First-principles data

Cs3Co2Fe3O10 (P21212) by r2SCAN linear response, Monte Carlo => Néel temperature by linear response 1200 K
K2Sr2CuO2(CO3)2 (Cmce) by r2SCAN linear response, Monte Carlo => Néel temperature by linear response 167 K
Ca2FeN2 (C2/m) by r2SCAN linear response, Monte Carlo => Néel temperature by linear response 104 K
iron(III) fluoride (I4/mcm) by r2SCAN linear response, Monte Carlo => Néel temperature by linear response 528 K; vs measured: FeF3 (R-3c): Néel temperature = 364.8 K (by magnetic susceptibility, on a powder)
Ca3Fe2O5Br2 (I4/mmm) by r2SCAN linear response, Monte Carlo => Néel temperature by linear response 641 K
MnCoSi (P4/nmm), transition: Néel by r2SCAN linear response, Monte Carlo => Néel temperature by linear response 786 K; vs measured: MnCoSi (TiNiSi type, Pnma): Néel temperature = 410 K
CuMnInTe3 (Cm) by r2SCAN linear response, Monte Carlo => Néel temperature by linear response 31 K
Rb2CoPtF6 (P4/mmm) by r2SCAN linear response, Monte Carlo => Néel temperature by linear response 442 K